Computed values

Formula & Symmetry & Case & Functional & Remark & Result & measured \\
\hline
La$_3$As$_2$Te & Immm & - & r2SCAN+rVV10 & - & mean imaginary dielectric constant ε₂ due to interband transitions at wavelengths of 800 to 2500 nm 0.27 & - \\
PdCrO$_2$ & R$\bar{3}$m & interstitial O ($\mathrm{O_{i}}$) diffusion, path: the easiest & r2SCAN+U on a learned potential's paths & - & migration energy barrier 1.06 eV & - \\
33R-carborundum & - & - & r2SCAN meta-GGA & - & total-energy difference E(nonpolar reference) − E(polar) 605 meV atom⁻¹ & - \\
β-Si3N4 & P63/m & - & DFT (PBEsol) & - & minimum optical phonon frequency ω$_{min}$ at the Γ point (imaginary modes negative) 173.9 1/cm; ⟨ε$_∞$⟩ 4.317; static refractive index n(0) averaged over directions 2.078; birefringence (n$_e$ − n$_o$) 0.019 & electronic permittivity 4, refractive index 2.05 (β, at 589 nm, least principal value, depends strongly on additives or impurities) \\
melt-quenched amorphous SiBaON (35.3 at.% Si, 5.3 at.% Ba, 26.8 at.% O and 32.7 at.% N) & - & - & r2SCAN+rVV10 & a learned potential made the glass & material density 3.26 g/cm^3 & - \\
Zr$_3$NiO & Cmcm & (010) plane strained biaxially by +1.5%, remaining dimensions unchanged & r2SCAN meta-GGA & - & average nearest-neighbor distance 2.388 angstrom; shortest O nearest-neighbour distance 2.306 angstrom; longest center-to-vertex distance in the O coordination polyhedron 2.346 angstrom & - \\
(011) La$_7$GdO$_{12}$ surface & I2$_1$2$_1$2$_1$ & LaO$_2$-terminated, with O, 2 La, O, LaO$_2$ and Gd beneath, from the bulk band edges & r2SCAN meta-GGA & - & surface ionization potential 4.38 eV & - \\
Mg$_{16}$AuZn$_{12}$ & Cm & - & r2SCAN meta-GGA & - & NN Zn–Zn separation 2.56 angstrom; d$_{NN}$(Mg–Au) 2.75 angstrom; d$_{NN}$(Mg–Zn) 2.75 angstrom; NN Mg–Mg separation 2.94 angstrom & - \\
Cr3Au & Pm-3n & on the lattice of V3Au & r2SCAN+rVV10 & - & electronic density of states near the Fermi level (within about 0.2 eV) 0.490 states/eV per atom; largest on-site spin moment 0.978 μ_B & - \\
In3GaAsSb3 & R3m & - & r2SCAN meta-GGA & - & minimum optical phonon frequency ω$_{min}$ at the Γ point (imaginary modes negative) 30.72 1/cm & - \\
LiNi$_2$As$_2$ & I4/mmm & - & DFT (PBEsol) & - & formation energy per atom -0.38 eV atom⁻¹ & - \\
TaPt$_4$Zn$_3$ & P4/mmm & - & r2SCAN meta-GGA & - & unscreened plasma energy of the conduction electrons 5.90 eV; minimum Drude plasma frequency over polarization directions 5.76 eV; lowest plasmon energy 17.37 eV; plasmonic figure of merit −ε′/ε″ at 633 nm 0.41; percentage of solar radiation absorbed by an opaque slab 35 %; luminous transmittance T$_{lum}$ for a 10 nm thin film 24 % & - \\